DFT results

Formula, Space group, expt., Method, Bulk modulus [GPa]
zinc beryllium sulfide (ZnBeS2), Pmc21, -, DFT (r2SCAN), 87
Pd-Ni-Sn compound Pd2NiSn, P4/mmm, -, DFT (r2SCAN), 172
Nb-Mn compound Nb3Mn, Pm-3n, -, DFT-PBEsol, 169
calcium aluminum boride (CaAl2B28), P1, -, DFT (r2SCAN), 193
Mg-Cu-Ag compound Mg4CuAg3, P4/mmm, -, DFT (r2SCAN), 72
hafnium vanadium nitride (HfV2N), P4/nmm, -, PET-OMat-S (machine-learned potential), 201
FeAlGe, Fddd, -, DFT (r2SCAN), 110
Sc3CuAu2, P4/mmm, -, DFT (r2SCAN), 109
elpasolite Cs2NaBiCl6, -, -, r²SCAN+rVV10, 24
palladium zinc silicide (Pd2Zn3Si), Fd-3m, -, DFT (r2SCAN), 138
Gd-Sn compound Gd5Sn3, P63/mcm, -, DFT (r2SCAN), 60
iron oxide (FeO), I-4m2, "FeO (NaCl type, Fm-3m): bulk modulus 153 GPa", r²SCAN+U, 113
tantalum phosphide (Ta12P7), P-6, -, DFT (r2SCAN), 232
yttrium scandium indium nitride (YScInN3), P3m1, -, SG4, 186
iron indium tin oxide (Fe2InSnO6), P1, -, r²SCAN+U, 184
Zn2CdHg2Se2Te3, Cm, -, PET-OMAD-S (machine-learned potential), 47
AuAgCuIn, P3m1, -, DFT-PBEsol, 111
C18H14N2O4, P-1, -, r²SCAN+rVV10, 19
SrCrTeO6, P312, -, DFT (r2SCAN), 105
ordered Sr0.5Ca1.5P, R-3m, -, HSE06+D3(BJ), 22
double hexagonal close-packed Ce, -, Ce (Fm-3m): bulk modulus 19.8 GPa (ultrasonic velocities), DFT (r2SCAN), 37
MoO3-II, P21/m, -, r²SCAN+rVV10, 61
BiAsO4, I41/amd, -, DFT (r2SCAN), 122
scandium cobalt phosphide (ScCo5P3), Pnma, -, DFT (r2SCAN), 215
copper rhodium selenide (CuRhSe2), R-3m, -, DFT (r2SCAN), 90
Ca2TaIr4Si3, P-4m2, -, DFT-PBEsol, 163
Sr-Ni-Ir compound SrNi2Ir3, P6/mmm, -, DFT-PBEsol, 201
NaCa3Si2N5, C2/c, -, DFT (r2SCAN), 109
Sr2ScGaTe5, Cmc21, -, r²SCAN+rVV10, 37
Ru2Ir, P63/mmc, "Ru2Ir (alloy, P63/mmc): bulk modulus 316 GPa (X-ray diffraction in a diamond anvil cell)", DFT-PBEsol, 361
cadmium scandium selenide (CdSc2Se4), Fd-3m, -, DFT (r2SCAN), 64
Hf5BN4, I4/m, -, DFT (r2SCAN), 255